Computed values

B2K2O6Sn (R-3m, No. 166)
functional: r²SCAN
elastic tensor component C11: 266 GPa
elastic tensor component C12: 87.2 GPa
elastic tensor component C13: 36.4 GPa
elastic tensor component C33: 75.3 GPa
elastic tensor component C44: 10.5 GPa
elastic tensor component C14: -0.4 GPa

In2K2MnO6 (C2/m, No. 12)
functional: r2SCAN+U
electron effective mass: 6.40 mₑ

BaCu2SnSe4 (copper barium tin selenide) (I222, No. 23)
functional: r2SCAN+rVV10
hull distance: 46 meV per atom
cohesive energy E_c: 3.92 eV per atom
crystallographic density D_x: 5.44 g cm⁻³
heat of formation with spin-orbit effects included: -0.826 eV per atom
lab value: BaCu2SnSe4 (orthorhombic, Ama2): density 5.555 g/cm³ (X-ray density)

Np2Rb3S7 (Cmmm, No. 65)
functional: r2SCAN+rVV10
sulfur 3p band centre (filled states only, Fermi level at zero): -2.17 eV

TiO(SO4) (titanium oxysulfate) (C2/c, No. 15), neutral vacancy on the oxygen sublattice (VO), 8f (0.22, 0.03, 0.67), under oxygen-rich growth conditions
functional: r²SCAN
ΔE_f without atomic relaxation: 3.07 eV
change in net magnetic moment: 0.0 μB

Cu2Cr3TaS8 (Pm)
functional: r²SCAN
partial DOS of Cu 3d states at E_F per eV and Cu atom: 0.23
partial DOS of Cr 3d states at E_F per eV and Cr atom: 0.10
partial DOS of Ta 5d states at E_F per eV and Ta atom: 0.33
partial DOS of S 3p states at E_F per eV and S atom: 0.16

InN5Sc2Y2 (R3m, No. 160)
functional: PET-OMat-S (machine-learned potential)
remark: without LO-TO splitting
highest phonon wavenumber at q = 0 (without LO–TO splitting): 586 1/cm

B2O5Pb2 (P1, No. 1), europium-on-lead substitution (EuPb), Wyckoff site 1a, (x, y, z) = (0.66, 0.47, 0.66), atomic chemical potentials minimizing the defect formation energy
functional: r2SCAN with HSE06 band edges
formation energy for E_F in the middle of the band gap: 0.99 eV

HfZrN2 (P4/mmm)
functional: r²SCAN
E_f: -1.91 eV per atom

TaW (Cmme, No. 67)
functional: r²SCAN
CIELAB lightness L*: 79
CIE 1976 a* coordinate: 1
color parameter b*: 2
C* (CIELAB color): 3

C2CuNa (P4/mmm, No. 123)
functional: r²SCAN
ratio of bulk modulus to shear modulus: 2.02
longitudinal speed of sound: 5.38 km s⁻¹
speed of sound (transverse waves): 2.94 km s⁻¹
Debye sound velocity v_D: 3.28 km s⁻¹
θ_Debye: 379 K
minimum lattice thermal conductivity: 0.95 W/(m·K)

Ge2PbSi5 (Pmm2, No. 25)
functional: GGA-PBEsol
bulk modulus B: 73 GPa

amorphous PrYO3 on 4H-SiC
functional: r2SCAN with hybrid band edges
remark: a learned potential made the glass; 4f levels left out
hole tunneling barrier: 2.16 eV

MgZn4 (I4/m), on the lattice of MgAl4
functional: r²SCAN
average DOS within approximately ±0.2 eV of the Fermi level: 0.339 states/eV per atom
ħω_p (directional average): 9.738 eV
ħω_p,ab: 9.753 eV
c-axis unscreened plasma energy: 9.708 eV
product of resistivity and electron mean free path, averaged over directions: 7.188 10⁻¹⁶ Ω m²
basal-plane ρλ: 7.223 10⁻¹⁶ Ω m²

Ag2In2S3Se (C2, No. 5), ε_biax = +1.5% in the (001) plane
functional: GGA-PBEsol
remark: without LO-TO splitting
highest phonon wavenumber at q = 0 (without LO–TO splitting): 301 1/cm

AgO3Te (P2_1/c, No. 14)
functional: r²SCAN
modulus of elasticity in shear: 20.1 GPa
E: 55.1 GPa
Poisson's coefficient ν: 0.37
crystallographic density D_x: 6.85 g cm⁻³
bulk modulus (K): 67.5 GPa
elastic anisotropy (universal index): 2.2

MoSe6SnZr (R3, No. 146)
functional: r2SCAN+rVV10
softest optical mode frequency at q = 0 (negative if unstable): 44.53 1/cm

Ga2LaZn (Cmcm, No. 63)
functional: r²SCAN
ħω_p (intraband, unscreened): 4.24 eV
lowest principal unscreened plasma frequency: 3.55 eV
lowest plasmon excitation energy: 13.14 eV
quasi-static Q_LSPR (−ε_1/ε_2) at 633 nm: 0.07
opaque-surface solar absorptance α_sol: 38 %
visible light transmission (VLT) through a 10 nm film: 16 %

Ag3Br4H (P2_1, No. 4)
functional: r2SCAN+rVV10
m_e* (DOS): 0.29 mₑ
effective DOS N_c (T = 300 K): 3.9e+18 per cm³
energy separation to the next conduction band: 1.87 eV
valence-band hole effective mass: 1.3 mₑ
DOS effective mass m*_DOS (holes): 1.4 mₑ
effective valence band density of states (300 K): 4.4e+19 per cm³

Sr3In9Ge2 (Immm)
functional: r²SCAN
interband part of Im ε(ω) at a photon energy of 3 eV: 13
interband part of Im ε(ω) at a photon energy of 5 eV: 3.6

orthorhombic silicon phosphide
functional: CAM-B3LYP
remark: doubtful: the k-mesh, or the interpolation on it, may be too coarse
calculated E_g (direct): 5.719 eV
lab value: band gap 1.71 eV

SrInAs (Pnma)
functional: r2SCAN+rVV10
remark: without LO-TO splitting
highest phonon wavenumber at q = 0 (without LO–TO splitting): 211 1/cm

MnTa (Pm-3m, No. 221)
functional: GGA-PBEsol
net magnetization: 0.00 μB/atom

CsSe4Y (P4/nbm, No. 125), calculated at 300 K
functional: r2SCAN+rVV10
a-axis lattice thermal conductivity of a single 100 nm grain: 1.5 W/(m·K)
single-grain lattice thermal conductivity κ_l (b axis, 100 nm grain): 1.5 W/(m·K)
intragrain lattice thermal conductivity along c for a grain size of 100 nm: 0.65 W/(m·K)